Simulation summary

With DFT-LDA, we obtain for A-La<sub>2</sub>O<sub>3</sub> a unit cell dimension a of 3.883 angstrom and a lattice constant c of 5.950 angstrom. In experiments on La2O3 (P-3m1), a = 3.93, c = 6.12 Å (powder X-ray diffraction). Calculations on TaPdCu (space group P-6m2) (using the TaNiCu cell parameters) with r2SCAN meta-GGA yield a nearest-neighbor distance averaged over all atoms of 2.476 angstrom and a mean Pd-site bond distance (CN = 11) of 2.625 angstrom. With r2SCAN meta-GGA, we obtain for Fe<sub>2</sub>AuO (space group Ima2) a fractional change in magnetic moment per fractional change in volume of 0.28 and a bulk modulus of 128 GPa. With DFT (PBEsol), we obtain for ZnPb<sub>3</sub>S<sub>4</sub> (space group C2/m) a lowest optical phonon frequency at Γ (imaginary shown as negative) of -79.36 cm-1. With r2SCAN+rVV10, we obtain for La<sub>7</sub>CuBr<sub>12</sub> (space group R-3) a formation energy from the elements of -1.84 eV/atom. With r2SCAN meta-GGA, we obtain for a dilute Ir solute in hcp Re (space group P63/mmc) (remark: it replaces Re) a solution energy relative to the elemental solute of -0.90 eV, a solution enthalpy at the solid solubility limit of 0.05 eV, a ΔV of -0.8 Å³ per solute atom and a strongest impurity–vacancy binding energy (vacancy on a neighbouring site) of 0.01 eV. Calculations on Y<sub>2</sub>Pt<sub>3</sub>CuGa<sub>4</sub> (space group P-4m2) with r2SCAN meta-GGA yield an average QTAIM atomic volume of Y of 15.6 Å³, an average QTAIM atomic volume of Pt of 25.4 Å³, an average QTAIM atomic volume of Cu of 15.1 Å³ and an average QTAIM atomic volume of Ga of 14.6 Å³. With DFT (PBEsol), we obtain for Y<sub>5</sub>N (space group R-3m) (-2.25% axial strain in the [1-100] direction) a density of states within about 0.2 eV of the Fermi energy of 1.020 states/eV per atom, a strain-induced change in total energy of 3.987 meV/atom and a uniaxial stress (+ tensile, − compressive) of -2.237 GPa. With r2SCAN meta-GGA, we obtain for SrCa<sub>2</sub>H<sub>6</sub> (space group Immm) a V/N of 14.4 Å3/atom. Calculations on a fcc Al (111)/α2-Ti<sub>3</sub>Al (0001) junction, fit 2 with r2SCAN+rVV10 yield a work of separation of 3.26 J/m², a minimum interfacial distance of 2.55 angstrom and a contact potential V<sub>c</sub> of -0.322 eV. Calculations on L12 CrCo3 (space group Pm-3m) with SevenNet-l3i5 (machine-learned potential) (remark: without LO-TO splitting) yield a highest optical phonon frequency at Γ of 294 cm-1. With DFT (PBEsol), we obtain for Ti<sub>3</sub>NbFe<sub>2</sub> (space group P4/mmm) (remark: without LO-TO splitting) a highest optical phonon frequency at Γ of 346 cm-1. With r2SCAN+D3(BJ), we obtain for Sb on the W site in NbW<sub>2</sub>MoS<sub>8</sub> (space group Imm2) (sublattice concentration 1/4) a unit cell dimension a of 3.295 angstrom, a b-axis length of 24.19 angstrom, a lattice constant c of 5.710 angstrom, an average distance from the dopant site to its 6 nearest neighbors of 2.550 angstrom and a per-atom volume change ΔV/V<sub>0</sub> of 4.194 %. Calculations on C<sub>6</sub>H<sub>3</sub>Br<sub>3</sub>O<sub>2</sub> (space group P2<sub>1</sub>2<sub>1</sub>2<sub>1</sub>) with r2SCAN+rVV10 yield an electron effective mass for density of states calculations of 1.1 m_0, an effective density of states in the conduction band at 300 K of 2.8e+19 cm^-3, a gap to the next-higher conduction band of 0.14 eV, a m<sub>h</sub> of 5.5 m_0, a hole density-of-states effective mass of 7.9 m_0 and a hole effective density of states (Nv) at 300 K of 5.6e+20 cm^-3. With HSE06 hybrid DFT, we obtain for CsTl<sub>2</sub>OsCl<sub>8</sub> (space group P2/m) a calculated band gap of 0.86 eV. With r2SCAN+U, we obtain for KNiP<sub>3</sub>O<sub>9</sub> (space group R3) (at 600 kelvin) a lattice contribution to the thermal conductivity of 1.8 W/mK, a lattice thermal conductivity κ<sub>l</sub> in the absence of isotopic disorder of 1.8 W/mK, a phonon thermal conductivity κ<sub>ph</sub> in grains of size 100 nm of 1.6 W/mK, a phonon thermal diffusivity of 0.76 mm²/s, a volumetric heat capacity at constant volume of 2.41 MJ/(m³ K) and a heat-capacity-weighted anharmonic phonon linewidth as a percentage of frequency of 3.8. Calculations on N on the Sb site in MgTa<sub>2</sub>Ir<sub>3</sub>Sb<sub>3</sub> (space group Cc) (at (0.27, 0.42, 0.75), Wyckoff 4a) with r2SCAN with HSE06 band edges (remark: further charges may be stable) yield a 0–0 transition energy for hole capture starting from charge state -4 of 0.84 eV, a lattice relaxation energy for hole capture by the -4 charge state of 0.07 eV, a peak photon energy emitted if hole capture by the -4 charge state is radiative of 0.76 eV and an emission linewidth at 300 K for hole capture by the -4 charge state of 0.14 eV. With r2SCAN meta-GGA, we obtain for LiGa(SeO<sub>3</sub>)<sub>2</sub> (space group I-42d) (at 600 kelvin) a 100 × F<sub>cubic</sub>/F<sub>harmonic</sub> at classical thermal displacements of 22, a percent of heat-carrying phonon scattering due to four-phonon processes of 28 and a percent of lattice heat conduction due to interband phonon tunneling of 37. Calculations on Sn<sub>4</sub>GeTe<sub>5</sub> (space group I4) with DFT (PBEsol) yield an arithmetic mean of the Voigt and Reuss shear moduli of 27.36 GPa, a Young's modulus (Voigt–Reuss–Hill average) of 67.89 GPa, an elastic stiffness coefficient c<sub>11</sub> of 122.6 GPa, an elastic stiffness coefficient c<sub>12</sub> of 19.49 GPa and an elastic stiffness coefficient c<sub>13</sub> of -0.38 GPa. With r2SCAN meta-GGA, we obtain for SrPdAl<sub>5</sub> (space group P4/mmm) a V/N of 19.5 Å3/atom. Calculations on Mn on the vanadium site (site 1 of 3) in BaV<sub>3</sub>O<sub>8</sub> (space group P2<sub>1</sub>/m) (sublattice concentration 1/12) with r2SCAN meta-GGA yield a substitution energy of 4.09 eV. With r2SCAN+rVV10, we obtain for amorphous Ca<sub>19.8</sub>O<sub>56.1</sub>Al<sub>19</sub>Si<sub>2.7</sub>Mg<sub>2.4</sub> (remark: a learned potential made the glass; this method failed its lab check; its conductivities tend to be low) an Allen-Feldman thermal conductivity at 100 K of 0.520 W/mK, an Allen-Feldman thermal conductivity at 150 K of 0.733 W/mK, an Allen-Feldman thermal conductivity at 200 K of 0.874 W/mK, an Allen-Feldman thermal conductivity at 250 K of 0.968 W/mK, an Allen-Feldman thermal conductivity at 400 K of 1.11 W/mK and an Allen-Feldman thermal conductivity at 500 K of 1.16 W/mK. Calculations on Ta<sub>4</sub>MoWFe<sub>2</sub> (space group P4/mmm) ((1,1) superlattice) with HSE06 hybrid DFT (remark: doubtful: it includes the strain energy of another functional's geometry) yield a formation energy from the elements of 0.00 eV/atom. With r2SCAN+rVV10, we obtain for BaSrCa<sub>2</sub>Te<sub>4</sub> (space group P2/m) (at 300 kelvin) a lattice contribution to the thermal conductivity of 4.8 W/mK, a lattice thermal conductivity κ<sub>l</sub> in the absence of isotopic disorder of 4.9 W/mK, a phonon thermal conductivity κ<sub>ph</sub> in grains of size 100 nm of 3.0 W/mK, a phonon thermal diffusivity of 4.3 mm²/s, a volumetric heat capacity at constant volume of 1.13 MJ/(m³ K) and a heat-capacity-weighted anharmonic phonon linewidth as a percentage of frequency of 1.3. With r2SCAN meta-GGA, we obtain for Ti<sub>4</sub>VIr<sub>5</sub> (space group Pmmm) a first-neighbor distance r(V–V) of 2.54 angstrom, a d<sub>NN</sub>(Ti–Ir) of 2.62 angstrom and a d<sub>NN</sub>(V–Ir) of 2.65 angstrom. Calculations on AsS (space group Pbcn) with r2SCAN+rVV10 yield an in-plane effective electron mass m*<sub>e</sub>,∥ of 1.3 m_0, an electron effective mass for density of states calculations of 0.58 m_0, an effective density of states in the conduction band at 300 K of 1.1e+19 cm^-3, a gap to the next-higher conduction band of 0.00 eV, a m<sub>h</sub> of 0.92 m_0 and an in-plane effective mass of holes of 1.3 m_0. With r2SCAN+rVV10 with HSE06 band edges, we obtain for Si on As's site in Ba3As14 (space group P21/c) (site 4e at 0.34 0.72 0.72, in the growth that favours it most) (remark: further charges may be stable) an E<sub>f</sub>(q = +1, E<sub>F</sub> = E<sub>VBM</sub>) of 0.72 eV and an E<sub>f</sub>(q = -1, E<sub>F</sub> = E<sub>VBM</sub>) of 1.70 eV. Calculations on LaPdCuSb<sub>2</sub> (space group P4/nmm) with r2SCAN meta-GGA yield a hyperbolic bandwidth of 0.00 eV and a mean ε2 over 800–2500 nm (interband only, no Drude term) of 30. With HSE03, we obtain for a neutral Zn antisite on the Sn site (site 2 of 4) in a sheet of MgSn<sub>4</sub>ZnO<sub>6</sub> (periodic cell with 36 atoms) (remark: doubtful) an E<sub>vac</sub> − E<sub>CBM</sub> of 2.49 eV. Calculations on InGeBi (space group Cm) (using the InGeSb cell parameters) with DFT (PBEsol) yield a nearest-neighbor distance averaged over all atoms of 2.794 angstrom and an average Bi-site bond length (first coordination sphere) of 3.024 angstrom. With r2SCAN+rVV10, we obtain for HfTaSe<sub>4</sub> (space group P2/m) a d<sub>NN</sub>(Ta–Se) of 2.60 angstrom and a d<sub>NN</sub>(Hf–Se) of 2.65 angstrom. Calculations on Y<sub>3</sub>BiO<sub>3</sub> (space group C2/m) (at 300 kelvin) with r2SCAN meta-GGA yield a median mean free path of heat-carrying phonons of 29 nm, a thermal-conductivity-weighted median phonon group velocity of 2.4 km/s and a κ-weighted median phonon relaxation time of 11 ps.